{"compound": "corundum-type gallium oxide", "system": "+2% biaxial strain in the (10-10) plane", "observed": "Ga2O3 (R-3c): refractive index = 2.01 (film, 269 nm, at 633 nm, spectroscopic ellipsometry)", "method": "HSE06+BSE", "real part of the complex refractive index at 589 nm with excitonic effects": 2.064}
{"compound": "2H delafossite copper aluminum oxide", "system": "temperature: 300, grain: 20", "observed": "CuAlO2 (delafossite, R-3m): thermal conductivity = 3.5 W/(m K) (298 K, bulk material)", "method": "Boltzmann equation in the hybrid HSE06", "average lattice thermal conductivity at 300 K from the Boltzmann transport equation (HSE06) [W/m-K]": 60.64, "smallest principal value of the HSE06 BTE lattice thermal conductivity tensor at 300 K [W/m-K]": 51.23, "ratio of κL along the most conductive direction to that along the least conductive at 300 K (Boltzmann transport, HSE06)": 1.55, "average phonon linewidth-to-frequency ratio at 300 K from the Boltzmann transport equation with HSE06 [%]": 0.81, "relative coherence contribution to the lattice thermal conductivity at 300 K (BTE, HSE06) [%]": 0.40, "HSE06 mean lattice thermal conductivity κ_lat at 300 K including boundary scattering in 20 nm grains [W/m-K]": 16.1}
{"compound": "Ti3NbFe6Sb4", "space_group": "Cmm2", "system": "double counting: fixed, bands: r2scan, kelvin: 600", "method": "r2SCAN+DMFT at 600 K with a fixed double counting", "proportion of states on the magnetic ions at the poorer edge of the DMFT band gap, defined as 0 if the gap is absent or set by a broad band [%]": 0.00}
{"compound": "rhombohedral ordered Mg0.2Zn0.8S0.6Se0.4", "space_group": "R3m", "system": "+1.2% uniaxial strain along [1-100]", "method": "DFT (r2SCAN)", "remark": "without LO-TO splitting", "ω_max(Γ) [cm⁻¹]": 383}
{"compound": "hexagonal indium monosulfide (InS)", "space_group": "P6_3/mmc", "method": "r2SCAN+rVV10 shifted to the HSE06 gap", "computed onset energy in excess of the band gap Eg [eV]": 0.08, "optical absorption edge at 10 μm⁻¹ (direct transitions only) [eV]": 3.41, "direct optical absorption coefficient α at λ = 589 nm [per μm]": 2.1, "limiting efficiency of a 0.5-micrometre-thick solar cell based on the direct absorption spectrum [%]": 24.5}
{"compound": "orthorhombic ordered MgSe0.125Te0.875", "space_group": "Fmm2", "system": "-0.75% biaxial strain in the (100) plane", "method": "hybrid DFT (HSE06)", "conduction-band effective mass [m0]": 0.20}
{"compound": "tetragonal LaScO2S", "space_group": "P4mm", "method": "DFT (r2SCAN)", "remark": "signs depend on the cell's orientation", "piezoelectric matrix element d15 (strain-charge form) [pC/N]": 9.9, "piezoelectric matrix element d31 (strain-charge form) [pC/N]": -2.0, "piezoelectric matrix element d33 (strain-charge form) [pC/N]": 9.2}
{"compound": "Sr2LaCoMnO7", "space_group": "Cm", "method": "DFT (r2SCAN)", "avg. spin mag. moment per Co (own + induced) [μ_B]": 1.8, "avg. spin mag. moment per Mn (own + induced) [μ_B]": 3.18}
{"compound": "PdZnInGa", "space_group": "Cm", "method": "DFT (r2SCAN)", "palladium electric field gradient (Vzz) [×10²¹ V/m²]": -3.97, "(Vxx − Vyy)/Vzz at the Pd site": 0.71, "modulus of the palladium nuclear quadrupole coupling e²Qq/h [MHz]": 63.3, "max. NQR freq. (Pd) [MHz]": 17.6, "zinc electric field gradient (Vzz) [×10²¹ V/m²]": -4.60, "(Vxx − Vyy)/Vzz at the Zn site": 0.32}
{"compound": "monoclinic YScW2N6", "space_group": "C2/c", "system": "p-type carriers", "method": "r2SCAN + spin-orbit coupling", "thermopower S with 1e+18 carriers/cm³ at 600 K [uV/K]": 662, "thermopower S with 1e+19 carriers/cm³ at 600 K [uV/K]": 464, "thermopower S with 1e+20 carriers/cm³ at 600 K [uV/K]": 272, "thermopower S with 1e+21 carriers/cm³ at 600 K [uV/K]": 114}
{"compound": "monoclinic Sr3SeO6", "space_group": "P2_1/c", "method": "DFT (r2SCAN)", "pressure derivative of the band gap [meV/GPa]": 48.4, "computed volumetric deformation potential of the energy gap [eV]": -5.76, "computed aV (lowest direct gap) [eV]": -5.53, "bulk modulus (K) [GPa]": 119}
{"compound": "triclinic Tl2GeSe3", "space_group": "P-1", "system": "S_Se defect (site 2 of 3), 1 in 18", "method": "DFT (r2SCAN)", "substitution energy E_sub [eV]": -0.09}